DFT (PBEsol) run on V5Sn (Cmmm) finished: atomic volume = 14.1 A^3/atom
DFT (PBEsol) run on Rh2Ni3 (Immm), (100)-plane biaxial strain: -0.5% finished: atomic volume = 11.7 A^3/atom
r2SCAN meta-GGA run on La2LiZnSi2 (P-6m2) finished: atomic volume = 22.7 A^3/atom
r²SCAN+U+rVV10 run on Ag2MnSnCl6 (R-3) finished: atomic volume = 24.9 A^3/atom
r2SCAN meta-GGA run on La8RhAl2 (Immm) finished: atomic volume = 30.0 A^3/atom
DFT-LDA run on Ti6CN5 (P-31m) finished: atomic volume = 9.2 A^3/atom
r²SCAN+rVV10 run on Rb3Nd2BiSe6 (C2/m) finished: atomic volume = 32.0 A^3/atom
r2SCAN meta-GGA run on Ni2Pt (P1) finished: atomic volume = 12.4 A^3/atom
PET-OMAD-S (machine-learned potential) run on Ru3ZrSi2 (P-3m1) finished: atomic volume = 13.8 A^3/atom
mBEEF run on AgAlS2 (P63/mmc) finished: atomic volume = 19.8 A^3/atom; vs experiment: AgAlS2 (P3m1): volume = 18.14 Å³/atom (diffraction)
r2SCAN meta-GGA run on Pd5GeSi4 (P4/mmm) finished: atomic volume = 14.5 A^3/atom
LAK run on GaAlAsSb (Pmm2) finished: atomic volume = 27.2 A^3/atom
r²SCAN+U run on CuIrF6 (P-1) finished: atomic volume = 12.2 A^3/atom
r²SCAN+rVV10 run on K2LaNpTe4 (P2/m) finished: atomic volume = 37.6 A^3/atom
r²SCAN+rVV10 run on C18H28CuN6O10 (P-1) finished: atomic volume = 8.8 A^3/atom
DFT (PBEsol) run on Heusler Cu2HfAl (Fm-3m) finished: atomic volume = 14.4 A^3/atom